| Formula | Symmetry | System | Functional | Remark | Result | lab value |
|---|---|---|---|---|---|---|
| NaUICl4 | C2/m | - | r²SCAN+U shifted to the HSE06 gap | - | refractive index n (λ → ∞) 1.69; high-frequency dielectric constant ε∞ 2.86; index of refraction at 589 nm 1.73; long-wavelength birefringence 0.059; birefringence Δn at 589 nm 0.074; Abbe's number 22 | - |
| NbRuAs | F-43m | - | DFT-LDA | - | lowest ω_opt(Γ) (< 0 if imaginary) 206.1 cm-1 | - |
| CdNaAs | Pnma | Mg on the Na site (MgNa) | HSE06 hybrid DFT | - | (0/+1) level relative to the valence band maximum 0.23 eV; (0/+1) level's depth below the conduction band minimum 0.00 eV | - |
| Cu2MnO4 | I41/amd | - | r²SCAN+U | - | ⟨V_Bader⟩(Cu) 9.0 Å³; ⟨V_Bader⟩(Mn) 11.1 Å³; ⟨V_Bader⟩(O) 12.6 Å³ | - |
| In4Ba3Ge4 | Immm | - | r2SCAN meta-GGA | - | lightness (L*) 79; a* 2; b* -2; CIELAB chroma 3 | - |
| gamma-Si3N4 | Fd-3m | - | DD-RSH-CAM | - | calculated band gap Eg 5.48 eV | band gap = 4.85 eV (powder, soft X-ray emission and absorption) |
| Ta2RuAl3 | P63/mmc | (10-10) surface, 13.3 Å film | SevenNet-0 (machine-learned potential) | - | E_surf 1.68 J m-2 | - |
| Ir2Sr3C(101) | C2/c | terminated by Sr over Ir | r2SCAN meta-GGA | - | E_surf 0.75 J m-2 | - |
| 3C-SiC | F-43m | mobile holes (h⁺) | HSE06+SOC | - | largest ratio of power factor to scattering time at 300 K 31 ×10¹⁰ W/(m K² s); largest ratio of power factor to scattering time at 600 K 75 ×10¹⁰ W/(m K² s); largest ratio of power factor to scattering time at 900 K 120 ×10¹⁰ W/(m K² s) | - |
| CuIrTi2 | Cmcm | - | r2SCAN meta-GGA | - | lightness (L*) 75; a* 5; b* 11; CIELAB chroma 12 | - |
| Pd5CaSi2 | Immm | - | r2SCAN meta-GGA | metallic, and in good metals electrons carry most of the heat | electron thermal conductivity ke at 300 K (WF law) 42 W/m-K; B/G ratio 2.53; longitudinal wave velocity 4.98 km/s; speed of sound (transverse waves) 2.53 km/s; mean sound velocity vm 2.84 km/s; Debye temperature 332 K; minimum lattice thermal conductivity 0.86 W/m-K | - |
| Pb5ZrTi4O15 | Cmm2 | - | r2SCAN meta-GGA | - | C11 260 GPa; C12 65.7 GPa; C13 73.8 GPa; C22 261 GPa; C23 73.8 GPa; C33 58.8 GPa | - |
| RbMnBr2F | P4/mmm | - | r²SCAN+U+rVV10 | - | energy above the convex hull 25 meV atom⁻¹; crystallographic density Dx 4.27 g/cm³ | - |
| Hg2Cd4Se2TeS3 | C2 | - | DFT (PBEsol) | doubtful: it relaxed to a cell whose proportions differ from the given one's by over 8% | average volume per atom 27.5 Å3/atom | - |
| V2TaO6 | P1 | - | r²SCAN+U | - | C44 98.8 GPa; C55 84.8 GPa; C66 48.1 GPa; C14 14.5 GPa; C15 20.3 GPa; C16 -0.6 GPa | - |
| Ni5Sr6O15 | R32 | - | r²SCAN+U | - | ⟨V_Bader⟩(Sr) 16.0 Å³; ⟨V_Bader⟩(Ni) 7.4 Å³; ⟨V_Bader⟩(O) 12.6 Å³ | - |
| YGe (001)/SiO2 (100) [I-42d] interface | - | - | r²SCAN+rVV10 with HSE06 band edges | this method failed a lab check: a barrier's change between two metals on one substrate | Schottky barrier to the conduction band 2.44 eV; Schottky barrier to the valence band 5.39 eV | - |
| Ho2SiO4Se | Pbcm | 300 K | r2SCAN meta-GGA | - | lattice contribution to the thermal conductivity 2.8 W/m-K; isotope-pure lattice thermal conductivity (LTC) 2.9 W/m-K; phonon thermal conductivity κph in grains of size 100 nm 2.2 W/m-K; thermal diffusivity α (lattice only) 1.2 mm²/s; isochoric heat capacity per unit volume 2.27 MJ/(m³ K); heat-capacity-weighted relative anharmonic linewidth (% of phonon frequency) 1.7 | - |
| Fr2LiDyI6 | Fm-3m | - | r²SCAN+rVV10 | - | me* (DOS) 3.5 m₀; effective DOS Nc (T = 300 K) 1.6e+20 per cm³; energy of the next conduction band above the lowest one 0.00 eV; effective mass of a hole (m*h) 1.2 m₀; mdh* 4.9 m₀; valence-band effective DOS at 300 K 2.7e+20 per cm³ | - |
| GaIr4Sr2Ge3 | P-4m2 | - | r2SCAN meta-GGA | - | DOS at EF 0.39 per eV per atom | - |
| Zn2P2S6 | P-1 | - | r²SCAN+rVV10 | - | energy above the convex hull 1 meV atom⁻¹; cohesive energy (E_coh) 3.42 eV/atom; crystallographic density Dx 3.05 g/cm³ | Zn2P2S6 (monoclinic, C2/m): density = 3.207 g/cm³ (calculated from X-ray cell) |
| Pu3CrK4S8 | R-3m | - | r²SCAN+rVV10 shifted to the HSE06 gap | - | calculated absorption threshold measured from the band-gap energy 0.24 eV; lowest photon energy with direct absorption coefficient α_dir ≥ 10 μm⁻¹ 1.96 eV; α_direct at λ = 589 nm 28 per μm; theoretical maximum power conversion efficiency of a 0.5 μm thick solar cell from direct absorption 24.6 % | - |
| PbTl2Rb2Cl6 | C2/m | - | r²SCAN+rVV10 | - | average volume per atom 34.5 Å3/atom | - |
| Ga2BaGeS6 | P1 | - | r2SCAN meta-GGA | signs depend on the cell's orientation | e21 component of the piezoelectric stress tensor -0.09 C/m2; e22 component of the piezoelectric stress tensor 0.27 C/m2; e23 component of the piezoelectric stress tensor 0.15 C/m2; e24 component of the piezoelectric stress tensor 0.07 C/m2; e25 component of the piezoelectric stress tensor 0.21 C/m2; e26 component of the piezoelectric stress tensor 0.08 C/m2 | - |
| AlBa2SbTe2 | Pnma | - | r²SCAN+rVV10 | - | average volume per atom 35.9 Å3/atom | - |
| SrPd5 (10-10) with an IrO2 (101) overlayer | - | - | r²SCAN+rVV10 | - | ideal work of separation 2.51 J m-2; d_min (film–substrate) 2.29 Å; contact potential Vc 2.40 eV | - |
| double perovskite InSr2SbO6 | - | 600 K | r2SCAN meta-GGA | - | 50% thermal conductivity accumulation frequency 67 cm-1; 90% thermal conductivity accumulation frequency 430 cm-1 | - |
| ZnAgBa2N | P2_1/m | - | r²SCAN+rVV10 | - | magnetic moment per atom 0.08 μB per atom | - |
| CuRu5Y6 | Cmmm | - | r2SCAN meta-GGA | - | nearest-neighbour bond length d(Y–Ru) 2.92 Å; nearest-neighbour bond length d(Y–Cu) 2.97 Å | - |
| Mg3HgS2Te2 | R3m | - | AK13 | - | effective mass of electrons 0.33 m₀ | - |
| BaMg2P2 (10-11)/cubic GeTe (100) | - | - | r²SCAN+rVV10 with HSE06 band edges | - | valence band offset Ev(BaMg2P2) − Ev(GeTe) -0.98 eV; conduction band offset Ec(BaMg2P2) − Ec(GeTe) 0.50 eV | - |
| corundum-type Ga2O3 | - | (Ga_O + O_Ga) defect complex, charge: 0 | r2SCAN meta-GGA | ends as another defect, in which an exchanged atom lies far from the site that it was given | defect formation energy E_form of a closely spaced antisite pair 13.06 eV | - |